Computed values

## KNaMn2O4 (space group Pmmn)
r²SCAN+U+rVV10 results
D_calc: 4.16 g/cm^3
ΔE vs. competing phases: 10 meV/atom

## BaSr2Ti3O9 (space group P4/mmm), +1.6% biaxial strain in the (001) plane
PET-OMat-S (machine-learned potential) results
E(ε) − E(0): 6.297 meV/atom
half-trace of the in-plane stress tensor (compression negative): 4.864 GPa

## rubidium silver palladium chloride (Rb₂AgPdCl₅) (space group P4/mmm)
an optimally tuned hybrid (PBE-based) results
tuned fraction of short-range exact exchange: 25.5 %
spread of the WF selected for tuning: 1.01 Å²

## β′-AgMg, +4.5% (001) biaxial strain, out-of-plane dimension fixed
PET-MAD-S 1.6 (machine-learned potential) results
lowest zone-centre optic mode frequency (negative when imaginary): 168.5 cm-1

## wurtzite zinc monosulfide (space group P6₃mc), at 10 GPa
PET-OMAD-S (machine-learned potential) results
remark: without LO-TO splitting
highest phonon wavenumber at q = 0 (without LO–TO splitting): 397 cm-1
lab value: ZnS (F-43m) at ambient pressure: highest zone-centre phonon 276.9 cm⁻¹ (inelastic neutron scattering at room temperature)

## Li2MoO3 (space group P-1)
r²SCAN+U results
D_calc: 4.66 g/cm^3
ΔE vs. competing phases: 3 meV/atom
lab value: Li2MoO3 (α, cubic, Fm-3m): density 4.89 g/cm³ (X-ray density, X-ray diffraction)

## B2O3 (space group P63/mcm)
a learned potential, on a structure that the potential relaxed and DFT didn't results
equilibrium volume V0 from ML force field relaxation only (no DFT relaxation): 13.65 A^3/atom
E_f (MLIP energy and geometry, not DFT-relaxed): -2.624 eV atom⁻¹
ML-potential decomposition energy (negative if stable, structure relaxed by the potential and not by DFT): 63 meV/atom
lab value: B2O3 (P3121): volume 9.05 Å³/atom (diffraction); B2O3 (phase not stated): formation enthalpy -1273 kJ/mol, or -2.639 eV/atom (298 K)

## TiSi₂O₆ (space group C222), uniaxial [100] strain of -1%
rigid-ion Morse (force field) results
E(ε) − E(0): 0.546 meV/atom
axial stress under uniaxial loading (tensile positive): -1.125 GPa

## LiEuSb (space group P63/mmc)
r²SCAN results
largest site-resolved magnetic moment: 6.94 μB
saturation magnetization: 1.01 T
absolute value of the spin polarization at EF: 100 %
E(lowest non-FM order) − E(FM): 5 meV per magnetic atom

## Na₂Hf₃Pd₅ intermetallic (space group P4mm)
r²SCAN+rVV10 results
magnetization M: 0.00 Bohr magnetons per atom

## rubidium aluminium tungstate (space group P3̄m1)
r²SCAN results
magnetization M: 0.00 Bohr magnetons per atom

## Na4HgBi2 (space group R-3m)
optB88-vdW results
D_calc: 4.74 g/cm^3
total density of states (TDOS) at EF: 0.01 per eV per atom

## δ′-niobium(III) nitride, at 8 GPa
revPBE results
density of states within about 0.2 eV of the Fermi energy: 0.203 states/eV per atom
Fermi velocity averaged over the Fermi surface: 4.544 10⁵ m/s

## BaLaMnO4 (space group P4/nmm)
r²SCAN+U+rVV10 results
heat of formation: -3.01 eV atom⁻¹

## rubidium lithium nickel fluoride (RbLiNiF₆) (space group F4̄3m), temperature: 300
PET-OMAD, anharmonic (SCPH) (on a structure that the potential relaxed and DFT didn't) results
lowest static phonon frequency in the supercell at 300 K (SCPH, machine-learned potential): -37 cm-1
lowest static phonon frequency among unit-cell-doubling modes at 300 K from SCPH using a machine-learning interatomic potential: -23 cm-1
lattice anharmonicity σ from SCPH calculations at 300 K with a machine-learned force field: 0.34

## WMoSe4 (space group Pmma), sheet, 4 layers
PBE+D3(BJ) results
directional harmonic mean hole mass ⟨1/mh*⟩⁻¹: 0.867 m_e

## thorium magnesium carbide (Th₃Mg₂C) (space group P4₁32)
GGA-PBEsol results
D_calc: 8.70 g/cm^3
total density of states (TDOS) at EF: 0.88 per eV per atom

## caesium auride (space group Pm3̄m)
DD-RSH-CAM with spin-orbit coupling results
calculated excess of the smallest direct bandgap over the fundamental bandgap at the DD-RSH-CAM level: 0.22 eV

## AgPtF6 (space group P-1)
r²SCAN results
D_calc: 6.35 g/cm^3
ΔE vs. competing phases: -75 meV/atom
energy of cohesion: 3.20 eV atom⁻¹

## In₂(CH₃)₄(B₁₂H₁₂) (space group P1̄)
HSE results
calculated band-gap energy: 5.80 eV

## LiNiGa₂ intermetallic (space group Fm3̄m)
r²SCAN results
magnetization M: 0.00 Bohr magnetons per atom

## ordered Hf₀.₅Zr₀.₅C (space group P6̄m2)
r²SCAN results
density of states within about 0.2 eV of the Fermi energy: 0.080 states/eV per atom

## lithium palladium chloride (Li₂PdCl₆) (space group P3̄1m)
vdW-DF-cx results
D_calc: 2.82 g/cm^3
ΔE vs. competing phases: -44 meV/atom

## yttrium triiodide (space group R3̄)
HSE results
calculated band-gap energy: 3.79 eV

## Ba₂F₂BrCl (space group P4mm), V_F⁰ center, 24-atom simulation cell
GGA-PBE results
remark: doubtful: a missing or small moment may come from starting with too little spin, or none
calculated largest energy gap near the Fermi level: 4.380 eV
calculated gap between the highest occupied and lowest unoccupied levels: 0.000 eV

## Ni3Fe (space group C2/m), +0.5% biaxial strain in the (001) plane
GGA-PBE results
lattice parameter a: 8.343 Å
b-axis lattice constant: 2.512 Å
unit cell dimension c: 4.332 Å
D_calc: 8.623 g/cm^3
average nearest-neighbor distance ⟨dNN⟩: 2.498 Å
minimum first-shell coordination distance d_min of Fe: 2.504 Å

## strontium gold telluride (Sr₅Au₄Te₃) (space group P3̄m1)
r²SCAN+rVV10 results
heat of formation: -1.35 eV atom⁻¹

## ScZn₂ intermetallic (space group I4₁/amd), (001) surface plane, d_slab = 17.7 Å
LDA results
E_vac − EF: 3.64 eV

## potassium gold sulfide (KAuS) (space group Cmcm)
r²SCAN results
heat of formation: -0.88 eV atom⁻¹

## 3R-CuScO₂, under biaxial strain of +3% in the (101̄0) plane
GGA-PBEsol results
lowest zone-centre optic mode frequency (negative when imaginary): 134.4 cm-1
lattice thermal conductivity κ⊥ (normal to c) at 300 K: 13.89 W/m·K

## cesium barium oxide (Cs₂BaO₂) (space group I4̄2d)
HSE results
calculated band-gap energy: 3.05 eV

## ordered ReS₁.₅Se₀.₅ (space group P3m1)
PBE+D3(BJ) results
lattice parameter a: 3.129 Å
unit cell dimension c: 12.24 Å
D_calc: 8.764 g/cm^3
average nearest-neighbor distance ⟨dNN⟩: 2.415 Å
average distance between Re and its 6 nearest neighbours: 2.435 Å